LiIn2RuO6 (lithium indium ruthenium oxide) in R3, No. 146 by HSE06 → computed least direct gap 2.59 eV
ZnSnP2 (zinc tin phosphide) in P-4m2, No. 115 by r2SCAN → computed least direct gap 0.93 eV [experiment: ZnSnP2 (chalcopyrite, I-42d): band gap = 1.45 eV (300 K, direct, undoped)]
BiSbCl8 in P2, No. 3 by HSE06 → computed least direct gap 2.48 eV
NaCoGaF6 in P-31c by r²SCAN+U → computed least direct gap 4.09 eV
Cd4NiO5 (cadmium nickel oxide) in C2/m, No. 12 by r²SCAN+U → computed least direct gap 0.70 eV [experiment: Cd0.8Ni0.2O (alloy, Fm-3m): optical gap = 2.6 eV (film, optical transmittance)]
SnCdCu2SeS3 in Cm, No. 8 by HSE06 → computed least direct gap 0.97 eV
CsCeTiS4 (cesium cerium titanium sulfide) in P2_1/m, No. 11 by HSE06 → computed least direct gap 3.19 eV
CaGe7N10 in Pc by HSE06 → computed least direct gap 3.75 eV, computed band gap with spin-orbit coupling 3.66 eV
TlN2H6F in C2/c, No. 15 by HSE06 → computed least direct gap 4.16 eV, computed band gap with spin-orbit coupling 4.03 eV, computed least direct gap with spin-orbit coupling 4.04 eV
Sr2LaBiO6 in P21/c by HSE06 → computed least direct gap 4.03 eV, density 6.53 g/cm³, energy above competing phases -13 meV/atom
NaGdF4 (sodium gadolinium fluoride) in I4_1/amd, No. 141 by r2SCAN → computed least direct gap 6.50 eV
C7H5Br2NO2 in P-1 by HSE06 → computed least direct gap 3.72 eV, computed band gap with spin-orbit coupling 3.65 eV
La2ZnCoO6 (lanthanum zinc cobalt oxide) in R-3, No. 148 by HSE06 → computed least direct gap 2.48 eV
CuAl5Te8 (copper aluminum telluride) in P-42m, No. 111 by HSE06 → computed least direct gap 1.75 eV
defect chalcopyrite HgAl2Se4 in I-4 by HSE06 → computed least direct gap 2.41 eV, computed band gap with spin-orbit coupling 2.28 eV, computed least direct gap with spin-orbit coupling 2.28 eV
Ba2Tb2Mn4O11 (barium terbium manganese oxide) in Ibam, No. 72 by HSE06 (remark: 4f levels left out) → computed least direct gap 3.11 eV
Al2MgSbAsSe4 in P3m1, No. 156 by HSE06 → computed least direct gap 0.89 eV
Li2Nb4O11 (lithium niobium oxide) in C2/c, No. 15 by r²SCANh → computed least direct gap 4.21 eV, computed band gap with spin-orbit coupling 3.94 eV, density 4.58 g/cm³, energy above competing phases 47 meV/atom
Mo2Re3O2N8H5 in Cm by HSE06 → computed least direct gap 2.03 eV
C8H8Cl2CoN4 in I4122 by HSE06 → computed least direct gap 3.68 eV
Rb4PbTiO6 in Amm2 by r²SCAN+U → computed least direct gap 2.07 eV, computed band gap with spin-orbit coupling 2.05 eV
In3GaSb4 (indium gallium antimonide) in P-43m, No. 215 by HSE06 → computed least direct gap 0.40 eV, computed band gap with spin-orbit coupling 0.15 eV
LiPbSeI in R3m by HSE06 → computed least direct gap 2.44 eV, computed band gap with spin-orbit coupling 1.76 eV, computed least direct gap with spin-orbit coupling 1.76 eV
WP4O12 in C2/c, No. 15 by HSE06 → computed least direct gap 2.09 eV
TiCs2I2Cl4 in I4/mmm, No. 139 by r²SCAN+rVV10 → computed least direct gap 1.53 eV, computed band gap with spin-orbit coupling 1.25 eV
PtC10N2H8Cl4 ((2,2'-bipyridine)tetrachloroplatinum(IV)) in P-1, No. 2 by HSE06 → computed least direct gap 3.56 eV, computed band gap with spin-orbit coupling 3.31 eV, computed least direct gap with spin-orbit coupling 3.34 eV
Al5O3N3 in Pmm2, No. 25 by HSE06 → computed least direct gap 5.18 eV
LiBiMgO4 (lithium bismuth magnesium oxide) in Imma, No. 74 by HSE06 → computed least direct gap 2.64 eV, computed band gap with spin-orbit coupling 2.66 eV, computed least direct gap with spin-orbit coupling 2.66 eV
BiRuS (bismuth ruthenium sulfide) in Pc, No. 7 by HSE06 → computed least direct gap 1.29 eV, computed band gap with spin-orbit coupling 0.89 eV
TlV3O8 (thallium vanadium oxide) in P2_1/m, No. 11 by HSE06 → computed least direct gap 2.86 eV
beta-NaTiO5P by HSE06 → computed least direct gap 5.04 eV, computed band gap with spin-orbit coupling 5.03 eV
Na3Pm2B3O9 in Amm2, No. 38 by HSE06 (remark: 4f levels left out) → computed least direct gap 5.52 eV